Q: What does r2SCAN+rVV10 give for Bi2Ba5O2 in P4/mmm?
A: The bulk modulus is 40 GPa.

Task: estimate the r²SCAN result for La2O2Se (lanthanum oxyselenide) in P-3m1.
Answer: bulk modulus 98 GPa

Q: What does HSE give for a germanium vacancy defect (Vac(Ge)) in Ge3N4 (germanium nitride) in P31c (crystallographic site 6c, frac. coords. [0.09, 0.83, 0.3])?
A: The transition level above valence band (-2/-4) is 3.07 eV and the transition level below conduction band (-2/-4) is 0.73 eV.

Q: What does r2SCAN+U shifted to the HSE06 gap give for MnCmGe2O7 in Cmme?
A: The onset of direct absorption at 1 per μm is 3.44 eV, the calculated onset above band gap is 0.15 eV, the onset of direct absorption at 10 per μm is 3.74 eV, the direct absorption at 589 nm is 0.00 per μm and the efficiency of an ideal solar cell 0.5 μm thick by direct absorption is 1.4 %.

Task: estimate the r²SCAN result for TiHfSr2O6 in I4/m (remark: doubtful).
Answer: mean electron mass 0.80 electron masses

Q: What does r2SCAN+U give for FeLiSiO4 in Pc?
A: The energy above hull is 82 meV/atom and the density is 3.10 g/cm³.

Task: estimate the GGA-PBEsol result for infinite-layer CuCaO2 (under uniaxial strain of +0.75% in the [110] direction).
Answer: volume 12 Å³ per atom

Task: estimate the r²SCAN result for a neutral Ni-on-Ca antisite in CaNiSi3 in I4mm (25-atom cell).
Answer: mean outward shift of the defect site's first shell of neighbours -0.018 Å and largest shift of a host atom 0.139 Å

Q: What does r²SCAN give for BaPd(PO4)2 in C2/m?
A: The highest phonon frequency is 1188 cm-1, the mean phonon frequency is 472 cm-1, the Debye temperature of the mean phonon frequency is 905 K, the widest phonon gap is 177 cm-1, the zero point energy is 87.8 meV/atom and the isochoric specific heat at 298 K is 0.458 J/(g K).

Q: What does HSE give for Ag3InI6O18 in P-1?
A: The calculated band gap is 3.7 eV.

Q: What does HISS give for the (10-11) facet of μ-Ni6Ta7 (12.5 Å thick film) (remark: doubtful: it includes the strain energy of another functional's geometry)?
A: The surface energy is 3.1 J/m².

Q: What does r²SCAN give for Y2MgS3 in I4/mmm?
A: The colour CIELAB (L*) is 71, the colour CIELAB (a*) is -6, the colour CIELAB (b*) is 16 and the colour CIELAB (C*) is 17.

Task: estimate the r²SCAN result for SnZnBa6ON in P2.
Answer: energy of formation -1.0 eV per atom

Task: estimate the r2SCAN+rVV10 result for WS4 in P-1.
Answer: energy of formation -0.5 eV per atom

Q: What does r²SCAN give for Ca2H2(CN2) in P-3m1?
A: The r2SCAN gap without the coupling is 3.28 eV.

Q: What does r²SCAN give for Os3UCe2 in R-3m?
A: The states at Fermi level with spin-orbit coupling is 1.14 per eV per atom.

Task: estimate the r2SCAN+rVV10 result for HgLi2I4 in I-42m.
Answer: electron density of states mass 0.53 m_e, effective density of conduction states at 300 K 9.7e+18 per cm³, distance to the next conduction band 2.20 eV, hole mass 1.3 m_e, hole density of states mass 2.1 m_e and effective density of valence states at 300 K 7.4e+19 per cm³

Q: What does r²SCAN give for Mn5Nb4Sc in P4/mmm?
A: The permittivity at 633 nm (ε1) is 3.6 and the permittivity at 633 nm (ε2) is 30.

Task: estimate the HSE06 + SOC result for free carriers (electrons) in SrZrAs2O8 in C2/m.
Answer: Seebeck coefficient at 900 K (doping 1e+18 per cm³) -665 μV/K, Seebeck coefficient at 900 K (doping 1e+19 per cm³) -467 μV/K, Seebeck coefficient at 900 K (doping 1e+20 per cm³) -270 μV/K and Seebeck coefficient at 900 K (doping 1e+21 per cm³) -89 μV/K

Task: estimate the HSE result for a neutral selenium vacancy defect (Vac(Se)) (site 2 of 3) in Cd5SSe3Te in Cm (30-atom simulation cell, with respect to the elemental phases).
Answer: defect formation energy 3.1 eV

Task: estimate the r²SCAN result for FeLa3O6 in Cmc21.
Answer: largest atomic moment 3.62 μB, magnetisation 0.37 T and lead of parallel spins over the best other order 1 meV per magnetic atom

Q: What does r²SCAN give for InCa2Si in Amm2?
A: The resistivity times mean free path along worst axis is 147 ×10⁻¹⁶ Ω m².

Q: What does r²SCAN give for TiCr3Ge2C2 in P3m1?
A: The volume is 12 Å³ per atom.

Q: What does r2SCAN+rVV10 with HSE06 band edges give for substitutional indium on the tin site (In(Sn)) in SrSn2Cl6·5H2O in C2/c?
A: The transition level above valence band (+1/-1) is 2.15 eV and the transition level below conduction band (+1/-1) is 2.67 eV.

Q: What does r²SCAN give for RbIn(SeO3)2 in Pnma?
A: The mean on site force constant (Rb) is 31 N/m, the mean on site force constant (In) is 260 N/m, the mean on site force constant (Se) is 565 N/m and the mean on site force constant (O) is 228 N/m.

Task: estimate the PET-MAD-S 1.6 (machine-learned potential) result for Cd3ZnTe3S in Cm.
Answer: lowest optical phonon at the zone centre (negative if imaginary) 42.10 cm⁻¹

Q: What does r²SCAN give for Al2Ni3Si in Cmmm?
A: The permittivity at 633 nm (ε1) is 0.44 and the permittivity at 633 nm (ε2) is 16.

Measurements on unstrained HgCu2GeS4 (I-42m) find a volume of 19.84 Å³/atom (diffraction).
Task: estimate the HSE result for stannite HgCu2GeS4 (under uniaxial strain of -1.5% in the [110] direction).
Answer: volume 20 Å³ per atom

Q: What does r2SCAN+rVV10 give for glassy Si0.76N0.24 (2.386 g/cc) (remark: a learned potential made the glass)?
A: The Young's modulus is 138.743 GPa, the mean bond length is 2.147 Å, the formation energy is -0.225 eV/atom and the pressure is -3.730 GPa.

Task: estimate the r²SCAN result for InTi2Sc in Cmcm.
Answer: mean spins with what they induce (Sc) 0.49 μB and mean spins with what they induce (Ti) 1.64 μB

Q: What does r2SCAN+rVV10 give for Ag2FrBr3 in Cmcm?
A: The electrons per atom (filled shells, Ag 4d) is 9.9, the band centre from the valence band top (filled shells, Ag 4d) is -2.39 eV, the electrons per atom (filled shells, Br 4p) is 5.6 and the band centre from the valence band top (filled shells, Br 4p) is -2.02 eV.

Q: What does optB88-vdW give for the (0001) surface of Zr3N2 in R-3c (5.2 Å film) (remark: doubtful: it includes the strain energy of another functional's geometry)?
A: The surface energy is 2.6 J/m².